DFT results

| Compound | Symmetry | measured | Functional | Result |
|---|---|---|---|---|
| orthorhombic In2S3 | Imm2 | In2S3 (I41/amd): bulk modulus = 57 GPa (powder, 300 K, synchrotron X-ray diffraction in a diamond anvil cell); In2S3 (spinel, Fd-3m): pressure slope of the gap = 76 meV/GPa (298 K, indirect gap, optical absorption) | r2SCAN+rVV10 | dE_g/dP 11.5 meV/GPa; calculated band gap volume deformation potential -0.33 eV; calculated rate of change of the minimum vertical gap with the natural logarithm of volume -0.12 eV; bulk modulus B 29.0 GPa |
| monoclinic Hg(NO3)(OH) | P21/c | - | r2SCAN+rVV10 | dE_g/dP 29.7 meV/GPa; calculated band gap volume deformation potential -1.03 eV; calculated rate of change of the minimum vertical gap with the natural logarithm of volume -1.03 eV; bulk modulus B 34.6 GPa |
| AgCuPdF6 | P42nm | - | DFT-r2SCAN | dE_g/dP 5.6 meV/GPa; calculated band gap volume deformation potential -0.56 eV; relative change in magnetic moment per unit volumetric strain, (dM/M)/(dV/V) 0.31; bulk modulus B 100 GPa |
| ZnMnIn4Se8 | P-4 | - | r2SCAN+rVV10 | dE_g/dP 8.0 meV/GPa; calculated band gap volume deformation potential -0.29 eV; calculated rate of change of the minimum vertical gap with the natural logarithm of volume -0.29 eV; relative change in magnetic moment per unit volumetric strain, (dM/M)/(dV/V) 0.04; bulk modulus B 36.2 GPa |
| monoclinic SrBiCuOSe2 | P21/m | - | DFT-r2SCAN | dE_g/dP 33.2 meV/GPa; calculated band gap volume deformation potential -1.68 eV; calculated rate of change of the minimum vertical gap with the natural logarithm of volume -1.69 eV; bulk modulus B 50.5 GPa |
| monoclinic BaS4O13 | C2/c | - | DFT-r2SCAN | dE_g/dP 65.6 meV/GPa; calculated band gap volume deformation potential -1.30 eV; calculated rate of change of the minimum vertical gap with the natural logarithm of volume -1.33 eV; bulk modulus B 19.8 GPa |
| orthorhombic CaGa2S4 | Fddd | - | DFT-r2SCAN | dE_g/dP -3.8 meV/GPa; calculated band gap volume deformation potential 0.18 eV; calculated rate of change of the minimum vertical gap with the natural logarithm of volume 0.27 eV; bulk modulus B 45.7 GPa |
| SrSiN2 | I-42d | - | DFT-r2SCAN | dE_g/dP 10.5 meV/GPa; calculated band gap volume deformation potential -1.45 eV; calculated rate of change of the minimum vertical gap with the natural logarithm of volume 1.25 eV; bulk modulus B 138 GPa |
| weberite-type Ag2NiInF7 | - | - | r2SCAN+U | dE_g/dP -32.8 meV/GPa; calculated band gap volume deformation potential 2.46 eV; calculated rate of change of the minimum vertical gap with the natural logarithm of volume 2.51 eV; relative change in magnetic moment per unit volumetric strain, (dM/M)/(dV/V) -0.01; bulk modulus B 74.9 GPa |
| cubic Sr2HfZrO6 | Fm-3m | - | DFT-r2SCAN | dE_g/dP 14.2 meV/GPa; calculated band gap volume deformation potential -2.43 eV; calculated rate of change of the minimum vertical gap with the natural logarithm of volume -2.43 eV; bulk modulus B 170 GPa |
| monoclinic InSbSeS2 | P21/m | - | r2SCAN+rVV10 | dE_g/dP -242 meV/GPa; calculated band gap volume deformation potential 4.65 eV; calculated rate of change of the minimum vertical gap with the natural logarithm of volume 4.04 eV; bulk modulus B 19.3 GPa |
| monoclinic Sr3(BO3)2 | C2/m | - | DFT-r2SCAN | dE_g/dP 27.1 meV/GPa; calculated band gap volume deformation potential -2.35 eV; calculated rate of change of the minimum vertical gap with the natural logarithm of volume -2.35 eV; bulk modulus B 86.7 GPa |